First-principles data

Within r²SCAN+U, tetragonal NiMgO2 (#123) is found to have a highest magnetic moment on any atom of 1.65 μ_B, a saturation magnetic polarisation Js of 0.00 T and a ferromagnetic stabilization energy relative to the lowest competing magnetic order of -129 meV per magnetic atom.
Within r2SCAN, hexagonal AuRbPo (#194) is found to have a volume per atom of 36 Å³/atom.
orthorhombic MgGeAsP (#24) (superlattice period 1 + 1) was studied in LDA (remark: doubtful: it includes the strain energy of another functional's geometry), where its E_f equals -0.3 eV atom⁻¹.
Within PBEsol, cubic potassium fluoride (#225) is found to have a VRH Poisson's ratio of 0.272, a speed of sound (longitudinal, polycrystalline) of 4.752 km/s, a speed of sound (shear waves, polycrystal) of 2.660 km/s and a θD^el of 333.2 K. Experimentally, it has a Poisson's ratio of 0.274 (298 K), a longitudinal speed of sound of 4.63 km/s (NaCl structure, polycrystal, derived from elastic constants and density, VRH average), a transverse speed of sound of 2.609 km/s (rock salt, 298 K, Hill average of single-crystal constants, ultrasonic pulse) and a Debye temperature of 340 K (calorimetric).